When Cr2FeO7 in C2 is calculated with r2SCAN+U, the density is 3.30 g/cm³. We ran hybrid DFT (HSE06) on Cs2Ga2As2O7 in P-3m1 and found that its theoretical band gap is 5.47 eV. We ran DFT (r2SCAN) on I6K5NaO18 in P1 and found that its volume is 17.5 Å³ per atom. We ran DFT (r2SCAN) on Br4MgO2Y2 in P21/m and found that its shear modulus is 20 GPa and its Young's modulus is 48 GPa. We ran r2SCAN+rVV10 on BiP6F3 in P-1 and found that its bulk modulus is 39 GPa. When a freestanding sheet of TiOBr (titanium oxybromide) in Pmmn (1-layer slab) is calculated with PBE+D3(BJ) (remark: doubtful), the cleavage energy is 0.33 J/m². We ran DFT (r2SCAN) on K2NiF4-type F4K2Mg and found that its lowest optical phonon at the zone centre (negative if imaginary) is 120.4 cm⁻¹. When Fe7O10 in P-1 is calculated with r2SCAN+U, the theoretical band gap is 1.05 eV. When BaH2O14P4Si in P-1 is calculated with DFT (r2SCAN), the density is 3.32 g/cm³, the energy above competing phases is -11 meV/atom and the cohesive energy is 5.36 eV/atom. We ran DFT (r2SCAN) on ordered Mg0.75Zn0.25O in P4/mmm (at 2.5 gigapascals) and found that its theoretical band gap is 3.48 eV. When ordered ReTe0.5Se1.5 in P-1 is calculated with r2SCAN+rVV10, the volume is 22.5 Å³ per atom. When Au2BaGeSe4 in I222 is calculated with r2SCAN+rVV10, the energy of formation is -0.77 eV per atom. When PbBr2 (lead bromide) in Fm-3m is calculated with HSE06@PBE, the theoretical smallest direct gap is 3.934 eV. As measured, PbBr2 (Pnma) has an optical gap of 3.97 eV (8 K, polarized reflectance). We ran DFT (PBEsol) on AlNTi2 in P63/mmc and found that its resistivity at 300 K is 18.1 μΩ cm. Measurements on AlNTi2 (P63/mmc) find a resistivity of 39 μΩ cm (295 K). We ran DFT (r2SCAN) on alpha-SnSe in Pnma and found that its hole mass in the heaviest direction is 0.69 mₑ, its holes' distance to the next band at their edge is 0.41 eV, its electrons' least distance to the next band, among the states near their edge is 0.58 eV, its holes' least distance to the next band, among the states near their edge is 0.05 eV and its mean electron mass within the layers in r2SCAN is 0.18 mₑ. Experiment gives it a hole mass of 0.35 m_e (photoemission). We ran DFT (r2SCAN) on I2S2 in Aea2 and found that its largest coupling k² of a plate's longitudinal thickness vibration is 51.7 % and its largest longitudinal piezoelectric stress coefficient is 1.63 C/m².